Q: What does hybrid DFT (HSE06) give for PbCo2(HPO4)(PO4)(OH)·H2O (P21/m)?
A: The calculated least direct gap is 4.78 eV and the calculated band gap with spin-orbit coupling is 4.75 eV.

Q: What does hybrid DFT (HSE06) give for In2Ga4O9 (P6_3/mcm)?
A: The calculated least direct gap is 3.50 eV and the calculated band gap with spin-orbit coupling is 3.37 eV.

Task: estimate the DFT (r2SCAN) result for Cs(NH3)NH2 (Pnma).
Answer: calculated least direct gap 2.81 eV

Q: What does hybrid DFT (HSE06) give for MgAl2Se4 (R-3m)?
A: The calculated least direct gap is 2.09 eV.

Task: estimate the hybrid DFT (HSE06) result for ScNbNi2Sn2 (R3m).
Answer: calculated least direct gap 1.35 eV

Q: What does hybrid DFT (HSE06) give for C20H14O2S2 (C2/c)?
A: The calculated least direct gap is 3.00 eV and the calculated band gap with spin-orbit coupling is 2.97 eV.

Q: What does hybrid DFT (HSE06) give for AlSnF5 (Immm)?
A: The calculated least direct gap is 5.38 eV, the calculated band gap with spin-orbit coupling is 4.91 eV and the calculated least direct gap with spin-orbit coupling is 5.33 eV.

Task: estimate the hybrid DFT (HSE06) result for SrTa2O6 (P4/m).
Answer: calculated least direct gap 4.23 eV
In the lab, SrTa2O6 (orthorhombic, Pnma) shows a band gap of 4.4 eV.

Task: estimate the hybrid DFT (HSE06) result for chalcopyrite BeGeAs2.
Answer: calculated least direct gap 1.69 eV, density 4.87 g/cm³ and energy above competing phases -63 meV/atom

Q: What does hybrid DFT (HSE06) give for Cs2CrCl5·4H2O (C2/c)?
A: The calculated least direct gap is 4.69 eV.

Q: What does hybrid DFT (HSE06) give for monoclinic InVO4 (C2/m)?
A: The calculated least direct gap is 4.66 eV.

Q: What does HISS give for monoclinic thallium gallium diselenide (after r2SCAN+rVV10 structural relaxation)?
A: The calculated least direct gap is 2.08 eV.

Task: estimate the hybrid DFT (HSE06) result for Ba2GeTe5 (Pnma).
Answer: calculated least direct gap 0.38 eV, calculated band gap with spin-orbit coupling 0.22 eV and calculated least direct gap with spin-orbit coupling 0.35 eV

Task: estimate the hybrid DFT (HSE06) result for HgSb2F12 (P-1).
Answer: calculated least direct gap 5.25 eV, calculated band gap with spin-orbit coupling 5.12 eV and calculated least direct gap with spin-orbit coupling 5.12 eV

Task: estimate the hybrid DFT (HSE06) result for PbSn3O8 (P-42_1m).
Answer: calculated least direct gap 1.87 eV and calculated band gap with spin-orbit coupling 1.89 eV

Task: estimate the hybrid DFT (HSE06) result for Tl6WO12 (R-3).
Answer: calculated least direct gap 1.41 eV and calculated band gap with spin-orbit coupling 1.40 eV

Q: What does HSEsol give for Ag2HgO2 (P43212)?
A: The calculated least direct gap is 1.43 eV, the calculated band gap with spin-orbit coupling is 1.42 eV, the density is 9.37 g/cm³ and the energy above competing phases is -6 meV/atom.

Task: estimate the hybrid DFT (HSE06) result for PtVO4 (I4_1md).
Answer: calculated least direct gap 2.36 eV and calculated band gap with spin-orbit coupling 2.06 eV

Q: What does hybrid DFT (HSE06) give for In2Cr2TiS6 (C2/m)?
A: The calculated least direct gap is 0.89 eV.

Task: estimate the hybrid DFT (HSE06) result for SrAlSbO5 (C2/c).
Answer: calculated least direct gap 4.83 eV, calculated band gap with spin-orbit coupling 4.72 eV and calculated least direct gap with spin-orbit coupling 4.84 eV

Task: estimate the hybrid DFT (HSE06) result for Rb2AgPBr6 (Fm-3m).
Answer: calculated least direct gap 2.29 eV and calculated band gap with spin-orbit coupling 0.95 eV

Q: What does hybrid DFT (HSE06) give for Ni2InTaO6 (R3)?
A: The calculated least direct gap is 4.62 eV and the calculated band gap with spin-orbit coupling is 4.42 eV.

Q: What does hybrid DFT (HSE06) give for Na2SeI6 (R-3)?
A: The calculated least direct gap is 2.40 eV, the calculated band gap with spin-orbit coupling is 2.03 eV and the calculated least direct gap with spin-orbit coupling is 2.10 eV.

Q: What does DFT (r2SCAN) give for BeGaNS (P3m1)?
A: The calculated least direct gap is 0.88 eV.

Q: What does hybrid DFT (HSE06) give for gamma-GaSe (R3m)?
A: The calculated least direct gap is 1.85 eV and the calculated band gap with spin-orbit coupling is 1.83 eV.
Experimentally, it has a band gap of 2.0 eV and a band gap of 2.1 eV (Photoluminescence).

Task: estimate the hybrid DFT (HSE06) result for SrTi(BO3)2 (R-3).
Answer: calculated least direct gap 4.98 eV and calculated band gap with spin-orbit coupling 4.86 eV

Q: What does hybrid DFT (HSE06) give for NdCrTeO6 (P-31c) (remark: 4f levels left out)?
A: The calculated least direct gap is 4.59 eV and the calculated band gap with spin-orbit coupling is 4.46 eV.

Q: What does hybrid DFT (HSE06) give for RbK2HgF6 (P2_1/c)?
A: The calculated least direct gap is 1.64 eV and the calculated band gap with spin-orbit coupling is 1.67 eV.

Task: estimate the hybrid DFT (HSE06) result for ScSbS3 (Pnma).
Answer: calculated least direct gap 2.06 eV

Q: What does hybrid DFT (HSE06) give for potassium hexafluorocobaltate(III) (C2/m)?
A: The calculated least direct gap is 4.18 eV.

Task: estimate the hybrid DFT (HSE06) result for ordered Sn0.5Ge0.5O2 (Cmmm).
Answer: calculated least direct gap 2.97 eV and calculated band gap with spin-orbit coupling 2.97 eV

Task: estimate the hybrid DFT (HSE06) result for Co3O4 (Fd-3m).
Answer: calculated least direct gap 3.47 eV